With r²SCAN, we obtain for WSiC2 (R3m) a heat of formation of 0.2 eV per atom. Calculations on Cs<sub>2</sub>Zn(N<sub>3</sub>)<sub>4</sub> (Pca2<sub>1</sub>) with HSE06 yield a calculated E<sub>g</sub> of 5.3 eV. Calculations on In<sub>2</sub>AlAs<sub>3</sub> (P-3m1) with LDA (remark: without LO-TO splitting) yield an ω<sub>max</sub>(Γ) of 228 cm-1. With LDA, we obtain for Ca2Mn5Al3 (I4/mmm) a magnetisation μ₀M with spins free to rotate of 0.32 T and a stabilisation of the most favourable collinear or non-collinear magnetic structure with respect to FM of 100 meV per magnetic atom. Calculations on a sheet of WS2 (two layers, turned 180°, S over W) with rev-vdW-DF2 yield a calculated minimum direct energy gap of 1.857 eV. Calculations on neutral As on the P site in Ga<sub>2</sub>PAs (P3m1) (36-atom cell) with HSE06@PBE yield a calculated widest DOS gap near the Fermi level E<sub>F</sub> of 1.565 eV and a calculated E<sub>LUMO</sub> − E<sub>HOMO</sub> of 1.565 eV. Experiment gives undoped Ga2PAs (alloy, F-43m) a band gap of 2.0 eV (300 K). Calculations on Na<sub>3</sub>NiH<sub>5</sub> (I4mm) with r²SCAN yield a heat of formation of -0.2 eV per atom. Calculations on GaAl<sub>3</sub>P<sub>2</sub>As<sub>2</sub> (P-4m2) with PBEsol yield a lowest zone-center optical phonon frequency (negative if imaginary) of 80.70 cm-1, an average κ<sub>L</sub> at 300 K of 38.26 W/m-K, a lattice thermal conductivity κ<sub>⊥</sub> (normal to c) at 300 K of 41.97 W/m-K, a c-axis lattice thermal conductivity at 300 K of 30.85 W/m-K and a directionally averaged lattice thermal conductivity at 300 K without isotope scattering of 38.79 W/m-K.